## Nb12AlGe2Sb (Fm-3)
linear response in r2SCAN results
r2SCAN electron-phonon coupling strength: 1.79

## MoBrCl2 (Cmc2_1)
r2SCAN+rVV10 results
ρ: 4.12 g/cm3
energy relative to the most stable decomposition products: 8 meV atom⁻¹
E_coh: 3.62 eV atom⁻¹

## CsCl-type SiRu (Pm-3m)
PET-OMAD-S (machine-learned potential) results
mean atomic volume: 12.3 A^3/atom

## LaB2 (P6/mmm)
r²SCAN results
net spin moment: 0.00 μB/atom

## ordered Mg0.5Zn0.5O (R-3m), +4.5% biaxial strain in the (0001) plane
GGA-PBEsol results
compression modulus: 131 GPa

## triclinic dimagnesium diborate
r²SCAN results
ρ: 2.92 g/cm3
energy relative to the most stable decomposition products: -17 meV atom⁻¹
E_coh: 6.18 eV atom⁻¹
experiment: density 2.92 g/cm³ (triclinic)

## CaCu2P2 (I4/mmm)
r2SCAN, harmonic results
min. optical phonon freq. at Γ (DFT-r2SCAN, neg. if imag.): -65 1/cm
r2SCAN wavenumber of the highest optical mode at Γ excluding the non-analytical term: 369 1/cm
softest cell-doubling zone-boundary phonon in r2SCAN (imaginary frequencies given as negative): 24 1/cm
largest-magnitude imaginary frequency in the r2SCAN phonon spectrum (shown as negative, 0 if none): -65 1/cm
ω_max (r2SCAN): 369 1/cm

## PdIn (Pm-3m)
LDA results
compression modulus: 150 GPa

## MnBO3 (C2/c)
HSE results
theoretical smallest valence-to-conduction band separation at the same k-point: 2.91 eV
ρ: 4.17 g/cm3

## Li2Cu2H (R-3m)
r²SCAN results
r2SCAN resistivity of a square wire of width 8 nm at 300 K: 9.2 μΩ-cm

## Ba2IrTaS6 (P-3m1), start: r²SCAN
G0W0@r2SCAN results
minimum direct G0W0 band gap (r2SCAN starting point): 2.00 eV
minimum direct gap minus fundamental gap from G0W0 on top of r2SCAN: 0.24 eV

## LiBaAs3P4 (P-1)
r²SCAN results
ρ: 3.40 g/cm3
energy relative to the most stable decomposition products: 40 meV atom⁻¹
E_coh: 3.36 eV atom⁻¹

## LiMgAgHg (F-43m)
GGA-PBEsol results
ξ_0 (clean limit): 4656 nm
λ⟨ω²⟩: 108 meV²
defect-free London length λ_L: 30 nm
logarithmic average phonon frequency ω_log: 7.6 meV

## SrAu2Zn2 (I4/mmm)
r²SCAN results
ρ: 9.55 g/cm3
E_coh: 2.81 eV atom⁻¹
total DOS at the Fermi energy: 0.403 per eV per atom

## Fr2Rb2Al5F19 (P4mm)
r²SCAN results
ρ: 4.57 g/cm3
energy relative to the most stable decomposition products: 47 meV atom⁻¹

## NiRuAl2 (Fm-3m)
GGA-PBE results
polycrystalline shear wave velocity: 3.506 km/s
θ_D from elastic constants: 497.7 K

## B2 AgCd
GGA-PBEsol results
density of electronic states g(E) within roughly 0.2 eV on either side of the Fermi level: 0.246 states/eV per atom
average Fermi velocity: 15.62 10⁵ m/s
G_Hill: 19.93 GPa
Young's modulus (Voigt–Reuss–Hill average): 55.97 GPa
c11: 99.93 GPa
c12: 96.07 GPa

## Ti12O7 (P312)
r²SCAN results
formation energy: -2.13 eV atom⁻¹

## LaAcAg2As4 (Cm)
r²SCAN results
ρ: 7.72 g/cm3
energy relative to the most stable decomposition products: 14 meV atom⁻¹
E_coh: 4.01 eV atom⁻¹
total DOS at the Fermi energy: 0.13 per eV per atom

## ScInN2 (P-4m2)
PET-MAD-S 1.6 (machine-learned potential) results
compression modulus: 136 GPa

## NbVN2 (Pmm2), +1.6% biaxial strain in the (001) plane
GGA-PBE results
min. optical phonon freq. at Γ (imag. as negative): 253.3 1/cm

## MgRhH (I4/mmm)
r2SCAN+rVV10 results
maximum plasma frequency over all directions: 4.40 eV
difference between the maximum and minimum plasma frequencies: 0.85 eV

## orthorhombic germanium(II) sulfide, free-standing 2D crystal, 3 layers
rev-vdW-DF2 results
remark: doubtful
cleavage energy E_cl: 0.51 J m⁻²

## Hf2SeBr5 (Amm2)
r2SCAN+rVV10 results
ρ: 5.72 g/cm3
energy relative to the most stable decomposition products: 55 meV atom⁻¹
E_coh: 4.43 eV atom⁻¹
total DOS at the Fermi energy: 0.13 per eV per atom

## Mg2Be2As3 (R-3m)
r²SCAN results
r2SCAN electron-phonon resistivity at 300 K in the lowest-resistivity direction: 42.90 μΩ-cm
resistivity anisotropy ρ_max/ρ_min (r2SCAN): 27.27
r2SCAN electron-phonon resistivity at 77 K in the Ziman approximation: 13.51 μΩ-cm
relative temperature coefficient of the electron-phonon resistivity, d(ln ρ)/dT, at 300 K: 0.35 % per K
Drude mean free time of electrons at 300 K from the r2SCAN functional: 6.1 fs
unscreened plasma frequency ω_p from the r²SCAN functional: 3.56 eV

## RbKCoO3 (Aem2)
r2SCAN+U results
mean atomic volume: 19.0 A^3/atom

## ordered Cs0.5Li0.5YO2 (R3m)
r²SCAN results
ρ: 5.08 g/cm3
E_coh: 5.65 eV atom⁻¹

## HfNbHS4 (P63/mmc)
r2SCAN+D4 results
mean atomic volume: 18.3 A^3/atom

## YBr4O(ClO2) (Pc)
r2SCAN+rVV10 results
mean atomic volume: 22.8 A^3/atom

## monoclinic tantalum(IV) telluride (C2/m)
r²SCAN results
ρ: 8.47 g/cm3
energy relative to the most stable decomposition products: 8 meV atom⁻¹
E_coh: 4.58 eV atom⁻¹
total DOS at the Fermi energy: 0.421 per eV per atom
experiment: density 9.4 g/cm³

## Na3PSe2S2 (Fmm2)
r2SCAN+rVV10 results
mean atomic volume: 22.4 A^3/atom

## Au2S (Pn-3m), -1% biaxial strain in the (001) plane
PW91 results
mean atomic volume: 25.6 A^3/atom
experiment: unstrained Au2S (Pn-3m): volume 21.09 Å³/atom (diffraction)